First-principles data

AgBaYSe3 (space group Cmcm); PBE; ρ: 5.75 g/cm^3; energy relative to the most stable decomposition products: -23 meV per atom; cohesive energy (E<sub>coh</sub>): 4.31 eV atom⁻¹
rock-salt SrO; PBEsol; mean atomic volume: 17 Å^3/atom; vs observed: volume 17.19 Å³/atom (298 K, diffraction)
NiAs-type VP; HSE06; calculated energy band gap: 0.0 eV
AuAlSiTe4 (space group C2); r2SCAN; magnetization M: 0.0 Bohr magnetons per atom
FeKBr4 (space group I-4); r2SCAN+U; calculated energy band gap: 2.3 eV
SrBaNF (space group R3m); r2SCAN; mean atomic volume: 21 Å^3/atom
Hf3TiN4 (space group Pm-3m); PBE; formation energy: -1.8 eV atom⁻¹
NiYAsO (space group P4/nmm); r2SCAN; magnetization M: 0.0 Bohr magnetons per atom
CaKF<sub>3</sub> (space group Pm-3m); RPBE; mean atomic volume: 19 Å^3/atom
layered RhLiO<sub>2</sub> (space group R-3m); PBE; mean atomic volume: 10 Å^3/atom
MgICl (space group P-3m1); r2SCAN+rVV10; formation energy: -1.7 eV atom⁻¹
LiF (space group Fm-3m); PBEsol (remark: doubtful); lattice thermal conductivity (κ<sub>xx</sub> + κ<sub>yy</sub> + κ<sub>zz</sub>)/3 at room temperature: 13.19 W m⁻¹ K⁻¹; κ<sub>l</sub>,avg (300 K, no isotope scattering): 13.27 W m⁻¹ K⁻¹; vs observed: thermal conductivity 11.3 W/(m K) (300 K)
Ba incorporated in a 30-nanometer Ga<sub>26</sub>In<sub>10</sub>N<sub>36</sub> film; VASP (PBE+U); transition level referenced to the VBM: 1.030 eV; electron capture barrier: 0.324 eV; log10 of the SRH recombination lifetime: -5.82 s
KCaAlF6 (space group P312); r2SCAN; ρ: 2.55 g/cm^3; cohesive energy (E<sub>coh</sub>): 5.11 eV atom⁻¹
Hf2CN (space group R-3m); PBEsol; formation energy: -1.5 eV atom⁻¹
In<sub>2</sub>YLi (space group Cmcm); phonons alone in r2SCAN, at 300 K; electron mean free path λ at room temperature (r2SCAN): 10.2 nm
3C-SiC, -1.6% uniaxial strain parallel to [110]; PBE+D3(BJ); electron effective mass: 0.29 m₀; vs observed: unstrained SiC (zincblende, F-43m): electron mass 0.31 m_e
Na2Au (space group Pnma); r2SCAN; magnetization M: 0.0 Bohr magnetons per atom
AuNaTe<sub>4</sub> (space group P2<sub>1</sub>/c); HSE06; calculated energy band gap: 0.4 eV
BiLi<sub>3</sub>Br<sub>3</sub>Cl<sub>3</sub> (space group P31m); r2SCAN; ρ: 3.52 g/cm^3; energy relative to the most stable decomposition products: 61 meV per atom; cohesive energy (E<sub>coh</sub>): 3.01 eV atom⁻¹
Zr<sub>2</sub>GeSiO<sub>8</sub> (space group I-4); PBE; mean atomic volume: 10 Å^3/atom
IrCaSi<sub>3</sub> (space group I4mm); PBE; formation energy: -0.6 eV atom⁻¹
Mn2LiAsS (space group P4mm); HSE06; calculated direct gap E<sub>g</sub>^dir: 2.25 eV
TaCsTe2 (space group P2_1/m); r2SCAN; mean atomic volume: 32 Å^3/atom